Calculations on Bi8Mg11 (P-3m1) with PBE yield an E_f of -0.17 eV per atom.
With r2SCAN, we obtain for NbN (Pm-3m) an average volume per atom of 12.7 A^3/atom. Experiment gives NbN (Fm-3m) a volume of 10.50 Å³/atom (diffraction).
Calculations on CdHg3Te4 (P-43m) with PET-OMAD-S (machine-learned potential) yield a K0 of 38 GPa.
With PBEsol, we obtain for Al4Pt (I4/mmm) a density of states N(E) averaged over approximately EF ± 0.2 eV of 0.385 states/eV per atom, an arithmetic mean of the Voigt and Reuss shear moduli of 49.10 GPa, a Hill Young's modulus EH of 128.2 GPa, a second-order elastic constant C11 of 161.7 GPa, a second-order elastic constant C12 of 93.81 GPa and a second-order elastic constant C13 of 66.89 GPa.
With r2SCAN, we obtain for Ir4YSr (F-43m) a mass density of 14.23 g/cm³, a cohesive energy Ec of 6.32 eV per atom and an electronic DOS g(EF) of 0.96 per eV per atom.
Calculations on MgSiAsP (I212121) (gap: HSE06, wavelength: 589, thickness: 500) with r²SCAN+rVV10 with independent particles and HSE06's gap, where absorption reaches 1 per μm yield a photon energy at α = 1 × 10⁴ cm⁻¹ of 2.70 eV.
Calculations on NbWS4 (P-6m2) (+4.5% biaxial strain in the (0001) plane) with PBE+D3(BJ) (remark: without LO-TO splitting) yield a top zone-centre optical mode of 405 1/cm.
With r²SCAN, of the electrons alone, we obtain for Ge3TeI2Br2 (P-3m1) a linear birefringence of 0.956 and a refractive index (RI) of 3.117.
With rev-vdW-DF2, we obtain for PbLa3Te4 (Pm-3m) (remark: doubtful) a mixing energy relative to LaTe and PbTe in the Fm-3m structure of 34.28 meV per atom.
Calculations on a 2D form of BiSbSe2Te (bilayer, 180° twist, Se on top of Te) with HSEsol (remark: doubtful: it includes the strain energy of another functional's geometry) yield a binding energy per unit area between the two layers of 0.061 J/m^2.
With r²SCAN+rVV10, we obtain for MoO3 (P63/m) a calculated band gap of 3.14 eV. When MoO3 (orthorhombic alpha-MoO3, Pnma) is measured, the band gap is 3.2 eV.
Calculations on SrIrIn4 (Pmma) with r2SCAN yield a mass density of 8.44 g/cm³, a formation energy with respect to competing phases of -28 meV per atom, a cohesive energy Ec of 3.57 eV per atom and an electronic DOS g(EF) of 0.23 per eV per atom.
Calculations on Al15AsO24 (R3) with r²SCAN, of the electrons alone, at long wavelengths yield a refractive index (RI) of 1.828 and a linear birefringence of 0.010.
With r²SCAN+rVV10, we obtain for ScCuEuTe3 (Cmcm) an average volume per atom of 26.8 A^3/atom.
Calculations on Li2HfP2 (P-3m1) with r²SCAN+rVV10 yield a calculated band gap of 0.00 eV.
With PBE, we obtain for MgZn2O3 (P3m1) (-4.5% biaxial strain in the (10-10) plane, other dimensions held) a calculated lowest direct bandgap of 1.251 eV. When MgZn2O3 (alloy, P63mc) is measured, the band gap is 3.99 eV (film, optical transmission).
Calculations on CuScAsBr (P-3m1) with r²SCAN, of the electrons alone, at long wavelengths yield a refractive index (RI) of 3.061 and a linear birefringence of 1.077.
Calculations on AlPb3F9 (R-3) with r²SCAN+rVV10 yield a magnetization M of 0.00 μB per atom.
Calculations on KIO3 (Cm) with r²SCAN, of the electrons alone, at long wavelengths yield a refractive index (RI) of 1.807 and a linear birefringence of 0.131. When KIO3 (monoclinic) is measured, the refractive index is 1.7 (single crystal, at 589 nm, least principal value).
Calculations on VFeZnO4 (Imma) with r²SCAN+U yield an E_f of -2.03 eV per atom.
Calculations on VTl2O3 (I4mm) with r²SCAN+rVV10 yield a highest magnetic moment on any atom of 0.66 μ_B, a Js of 0.00 T and an energy of the lowest non-ferromagnetic order relative to the ferromagnetic state of -7.3 meV per magnetic atom.
Calculations on a sheet of HfZrS3Te (Cm) (1 layer) with r²SCAN+D3(BJ) yield a cleaving energy of 0.30 J/m^2.
With r²SCAN+rVV10 with independent particles and HSE06's gap, where absorption reaches 1 per μm, we obtain for Ba2SbCl (R-3m) (remark: by direct transitions alone, 0.14 eV above the indirect gap) a photon energy at α = 1 × 10⁴ cm⁻¹ of 1.54 eV.
Calculations on NaNi4Sn2 (I4/mcm) with r²SCAN+rVV10 yield an E_f of -0.12 eV per atom.
Calculations on Ni2CoYB2 (Cmmm) with r2SCAN yield a mass density of 7.29 g/cm³, a cohesive energy Ec of 5.54 eV per atom and an electronic DOS g(EF) of 0.352 per eV per atom.
With r2SCAN, we obtain for LiBC3 (Pmm2) an average volume per atom of 8.6 A^3/atom.
Calculations on Ir2Gd (P63/mmc) with PBE yield a highest magnetic moment on any atom of 6.98 μ_B, a Js of 1.49 T, an absolute DOS spin polarization at EF of 6 % and an energy of the lowest non-ferromagnetic order relative to the ferromagnetic state of 5 meV per magnetic atom. As measured, Ir2Gd (Fd-3m) has a net moment of 2.33 μB/atom (roughly, by magnetic measurements).
With PBEsol, we obtain for B1 SiC a density of states N(E) averaged over approximately EF ± 0.2 eV of 0.137 states/eV per atom and an energy relative to the P63mc (form 1) phase of 657.1 meV per atom.
Calculations on Pd2SrAs2 (I4/mmm) with r2SCAN yield a mass density of 7.52 g/cm³, a cohesive energy Ec of 3.99 eV per atom and an electronic DOS g(EF) of 0.368 per eV per atom.
Calculations on a neutral Sn vacancy in SnSi7 (P3m1) (supercell of 32 atoms) with PBEsol yield a density of states N(E) averaged over approximately EF ± 0.4 eV of 0.212 states/eV per atom.
With VASP (PBEsol with hybrid band edges), we obtain for Be-doped (10^19 cm⁻³) GaAs alloyed with 35% AlAs and grown at 725 °C with an anion share of 0.6 (remark: in holes, at the solubility limit) a log10 of the maximum achievable doping in cm⁻³ of 19.39.
Calculations on AlB2-type TaB2 (-3.6% uniaxial strain parallel to [11-20]) with PBEsol yield an electron-phonon interaction constant lambda of 0.859 and an electron mean free path λ (300 K) of 6.450 nm.